- triclinic Y2W2Se9 (space group #2): r²SCAN (remark: doubtful: it includes the strain energy of another functional's geometry) formation energy per atom -0.84 eV per atom
- orthorhombic CaCd2In (space group #63): r²SCAN formation energy per atom -0.38 eV per atom
- Ru2Ir4CoCu (space group C222): GGA-PBEsol formation energy per atom 0.10 eV per atom
- monoclinic La4SiAs2Se (space group #10): PET-OMat-S (machine-learned potential) formation energy per atom -1.46 eV per atom
- Na2Te (space group Fm-3m): r²SCANh formation energy per atom -1.16 eV per atom; vs measured: formation enthalpy = -351.3 kJ/mol (298 K)
- K2BaSb2 (space group R-3m): HSE06+D3 formation energy per atom -0.75 eV per atom
- monoclinic KScTi2O6 (space group #15): WC (remark: doubtful: it includes the strain energy of another functional's geometry) formation energy per atom -3.08 eV per atom
- monoclinic Y6CuTe5 (space group #12): r²SCAN+rVV10 formation energy per atom -1.38 eV per atom
- orthorhombic ZrI3 (space group #59): r²SCAN, corrected for spin-orbit coupling formation energy per atom -1.12 eV per atom; vs measured: ZrI3 (phase not stated): formation enthalpy = -397.48 kJ/mol (298 K)
- orthorhombic Mg2SnSe4 (space group #36): r²SCAN formation energy per atom -0.93 eV per atom
- KNa2CuF8 (space group P-1): r²SCAN formation energy per atom -2.10 eV per atom
- LiFeAs2O7 (space group C2): r²SCAN+U formation energy per atom -1.68 eV per atom
- TaTe3Se (space group Ama2): r²SCAN formation energy per atom -0.35 eV per atom
- rhombohedral K2BrCl (space group #166): r²SCAN+rVV10 formation energy per atom -2.13 eV per atom
- tetragonal Ga4PAs2Sb (space group #115): LDA formation energy per atom -0.27 eV per atom
- Mg3ZnGe4As8 (space group P1): r²SCAN formation energy per atom -0.32 eV per atom
- cubic ZrTi7N8 (space group #225): r²SCAN formation energy per atom -1.91 eV per atom
- rhombohedral Ag2ZrCl6 (space group #148): r²SCAN+rVV10 formation energy per atom -1.50 eV per atom
- orthorhombic Ca2PdGa3 (space group #69): r²SCAN formation energy per atom -0.64 eV per atom
- AuCu3-type YPt3: r²SCAN+rVV10, corrected for spin-orbit coupling formation energy per atom -1.00 eV per atom; vs measured: formation enthalpy = -348 kJ/mol, or -0.901 eV per atom (by direct synthesis calorimetry)
- triclinic LaGeNbSe5 (space group #1): r²SCAN+rVV10 formation energy per atom -1.15 eV per atom
- tetragonal LaPd2As2 (space group #139): BLYP formation energy per atom -0.79 eV per atom
- A15 V3Ga (space group #223): PET-OMat-S (machine-learned potential) formation energy per atom -0.17 eV per atom
- Sr3V1.5Ti0.5O7 (space group I4/mmm), random alloy: r²SCAN+U formation energy per atom -3.10 eV per atom
- orthorhombic Rb2PtTe2 (space group #71): r²SCAN+rVV10 formation energy per atom -0.94 eV per atom
- rhombohedral Ca2Rh3As (space group #166): r²SCAN formation energy per atom -0.73 eV per atom
- rock-salt NaBr (space group Fm-3m): AM05 formation energy per atom -1.54 eV per atom; vs measured: formation enthalpy = -361 kJ/mol, or -1.87 eV/atom (cubic, 298 K)
- tetragonal BeMgCd2Te4 (space group #111): SevenNet-l3i5 (machine-learned potential) formation energy per atom -0.53 eV per atom
- tetragonal K2BaPtO4 (space group #119): SCAN formation energy per atom -1.66 eV per atom
- rhombohedral KNaCa2Br6 (space group #146): PBEsol+D3(BJ) (remark: doubtful: it includes the strain energy of another functional's geometry) formation energy per atom -2.14 eV per atom
- tetragonal PrZnSbO (space group #129): r²SCAN formation energy per atom -1.83 eV per atom
- tetragonal LaSc4 (space group #139): PET-OMat-S (machine-learned potential) formation energy per atom 0.08 eV per atom